Calculated properties

When KZnSb in P6₃/mmc, No. 194 (300 K) is calculated with r2SCAN+rVV10, the median mean free path Λ of thermal energy carriers is 24 nm, the median vg (heat carriers) is 2.3 km s⁻¹ and the median τph (heat carriers) is 11 ps.
When UBiTe in P4/nmm, No. 129 is calculated with DFT (r2SCAN), the mean density of states in a window of roughly ±0.2 eV centred on EF is 0.742 states/eV per atom, the spin polarisation near the Fermi level is 78.08 % and the maximum site-projected spin moment is 2.721 μB.
We ran r2SCAN+rVV10 shifted to the HSE06 gap on C₂₀H₂₀N₆NiO₁₀ in P-1, No. 2 and found that its theoretical optical absorption onset relative to Eg is 0.31 eV, its lowest photon energy with direct absorption coefficient α_dir ≥ 10 μm⁻¹ is 4.25 eV, its linear absorption coefficient (direct transitions, 589 nm) is 0.00 per μm and its ideal PCE at 0.5 μm absorber thickness (direct transitions only) is 8.2 %.
When CsHgIrF₆ in P312, No. 149 is calculated with r2SCAN shifted to the HSE06 gap, the long-wavelength limit of the optical refractive index n∞ is 1.72, the ion-clamped dielectric constant is 2.97, the refractive index at 589 nm is 1.99, the birefringence in the long-wavelength limit is 0.278, the optical anisotropy Δn (589 nm) is 0.618 and the lowest photon energy with direct absorption coefficient α_dir ≥ 1 μm⁻¹ is 2.32 eV.
We ran r2SCAN+rVV10 on Sc3Te4 in C2/m and found that its bulk modulus is 50 GPa.
We ran PET-OMAD-S+D3(BJ) (machine-learned potential) on C₆H₁₂O₂ in P-1, No. 2 and found that its atomic volume is 8.1 Å^3/atom. Experimentally, it has a volume of 8.85 Å³/atom (150 K, diffraction).
We ran DFT (r2SCAN) on MoB₂ in P6₃/mmc, No. 194 and found that its net spin moment is 0.00 Bohr magnetons per atom.
We ran BEEF-vdW on a neutral vacancy on the zinc sublattice (V_Zn) in Ca₂Cu₃Zn in Fmmm, No. 69 (36-atom supercell, elemental reference states) (remark: doubtful: it includes the strain energy of another functional's geometry) and found that its formation energy is 0.66 eV.
When BaSrLa2Au8 in Immm is calculated with BEEF-vdW, the atomic volume is 27.0 Å^3/atom.
When Lu₂Cu₂O₅ in Pna2₁, No. 33 is calculated with DFT (r2SCAN), the ΔHf is -2.45 eV per atom.
When PrFeN2 in Cmcm (double counting: following, bands: pbesol, kelvin: 600, wavelength: 633) is calculated with PBEsol+DMFT at 600 K with a U on the anions, paramagnetic, from the conductivity under 0.5 eV (remark: as a metal, which may be false), the DMFT plasma frequency from the optical conductivity below 0.5 eV is 1.40 eV.
We ran r2SCAN+rVV10 on Fr₂Hg₃Cl₈ in Cm, No. 8 and found that its mercury 5d occupation number per atom is 9.9, its centre of gravity of the occupied Hg 5d states with respect to the top of the valence band is -5.36 eV, its chlorine 3p occupation number per atom is 5.6 and its centre of gravity of the occupied Cl 3p states with respect to the top of the valence band is -1.43 eV.
We ran DFT (r2SCAN) on ZrCoBi in F-43m, No. 216 and found that its highest thickness-shear piezoelectric coupling K² is 4.3 %, its maximum effective transverse piezoelectric coefficient e31,f is 1.05 C m⁻² and its (e31,f²/ε)_max is 4.3 GPa.
When CrZnAl₂ in I-4m2, No. 119 is calculated with DFT (r2SCAN), the Bader partial charge averaged over Cr sites is 0.00 e, the Bader partial charge averaged over Zn sites is -0.81 e and the Bader partial charge averaged over Al sites is 0.40 e.
We ran r2SCAN+U+rVV10 on RbMnVI₆ in C2, No. 5 and found that its conduction-band effective mass is 6.20 m_0.
When ordered Cd₀.₅Zn₀.₅O in P3m1, No. 156 is calculated with DFT (r2SCAN), the lowest zone-centre optic mode frequency (negative when imaginary) is 25.08 cm^-1, the Tr(κL)/3 at 300 K is 5.849 W/m-K, the κ_lat ⊥ c at 300 K is 7.366 W/m-K and the isotopically pure lattice thermal conductivity κ_pure at 300 K, averaged over x, y and z is 6.015 W/m-K.
We ran r2SCAN+rVV10 on I41/a CaMoO4(001) on P-31m BaSb2O6(10-12) and found that its ideal work of separation is 0.998 J/m², its shortest distance across the interface is 2.07 Å and its interface dipole potential is -0.446 eV.
We ran DFT (r2SCAN) on Ba₃ScHf₂O₉ in P-3m1, No. 164 and found that its Drude plasma energy ħΩ_p is 1.43 eV, its rms electron group velocity at EF is 1.78 ×10⁵ m/s, its interconnect figure of merit ρλ is 45.2 ×10⁻¹⁶ Ω m², its lowest plasma frequency ωp is 1.24 eV, its plasma frequency along the direction where it is highest is 1.51 eV and its product of bulk resistivity and mean free path (ρ0λ) along the optimal axis is 40.8 ×10⁻¹⁶ Ω m².
When RuRh4Ga5 in P4/mmm is calculated with DFT (r2SCAN), the ruthenium 4d occupation number per atom is 7.5, the ruthenium 4d band centre (filled states only, Fermi level at zero) is -2.24 eV, the rhodium 4d occupation number per atom is 8.4, the rhodium 4d band centre (filled states only, Fermi level at zero) is -3.08 eV, the gallium 4s occupation number per atom is 1.0 and the gallium 4s band centre (filled states only, Fermi level at zero) is -8.05 eV.
We ran r2SCAN+rVV10 on BiOBr on GeBi2Te4 and found that its interlayer binding energy is 12.2 meV/Å^2, its interlayer spacing is 3.60 Å and its interface dipole energy is -0.0427 eV.
When ZrRuTe in F-43m is calculated with r2SCAN+SOC, the magnitude of the valence-band spin splitting is 0.00 meV, the k-linear spin-splitting coefficient of the valence band is 0.08 eV Å and the conduction band spin-splitting energy is 0.00 meV.
We ran r2SCAN+SOC on holes in Sr2CaSnSe4 in P2/m and found that its (S²σ/τ)_max at T = 300 K is 9.3 ×10¹⁰ W/(m K² s), its (S²σ/τ)_max at T = 600 K is 23 ×10¹⁰ W/(m K² s) and its (S²σ/τ)_max at T = 900 K is 31 ×10¹⁰ W/(m K² s).
When OsO4 in I-42m (at 2 GPa) is calculated with r2SCAN+D3(BJ), the lowest zone-centre optic mode frequency (negative when imaginary) is 139.1 cm^-1.
When Mg₃S₂Se in P-4m2, No. 115 is calculated with DFT (r2SCAN), the theoretical minimum direct band gap is 3.602 eV.
We ran DFT (r2SCAN) on Ca5Cu2In in I4/mcm and found that its NN Cu–Cu separation is 2.43 Å, its distance between the nearest calcium and copper atoms is 3.07 Å and its distance between the nearest calcium and indium atoms is 3.34 Å.
When NbSSe in P3m1, No. 156 is calculated with r2SCAN+D3(BJ), the lowest zone-centre optic mode frequency (negative when imaginary) is 13.25 cm^-1.
When CaPdPtAl₅ in Imm2, No. 44 is calculated with DFT (r2SCAN), the product of resistivity and electron mean free path along the least favourable axis is 18.2 ×10⁻¹⁶ Ω m².
When NiSb₃(PO₄)₆ in R3, No. 146 is calculated with r2SCAN+U, the net spin moment is 0.09 Bohr magnetons per atom.
We ran r2SCAN+SOC on C₁₂H₂₂CdN₄O₁₄ in P-1, No. 2 and found that its magnitude of the valence-band spin splitting is 0.00 meV, its k-linear spin-splitting coefficient of the valence band is 0.00 eV Å, its conduction band spin-splitting energy is 0.00 meV and its conduction-band spin-splitting coefficient α is 0.00 eV Å.
We ran r2SCAN+U on Rb₂RaU₂O₇ in I4/mmm, No. 139 and found that its atomic volume is 18.5 Å^3/atom.
When MnRhPt₂ in Cmmm, No. 65 is calculated with DFT (r2SCAN), the manganese 3d occupation number per atom is 5.5, the manganese 3d band centre (filled states only, Fermi level at zero) is -3.15 eV, the rhodium 4d occupation number per atom is 8.2, the rhodium 4d band centre (filled states only, Fermi level at zero) is -2.75 eV, the platinum 5d occupation number per atom is 9.0 and the platinum 5d band centre (filled states only, Fermi level at zero) is -3.74 eV.
When Pd₆CuAl in P4/mmm, No. 123 is calculated with DFT (r2SCAN), the Bader partial charge averaged over Pd sites is -0.36 e, the Bader partial charge averaged over Cu sites is 0.30 e and the Bader partial charge averaged over Al sites is 1.83 e.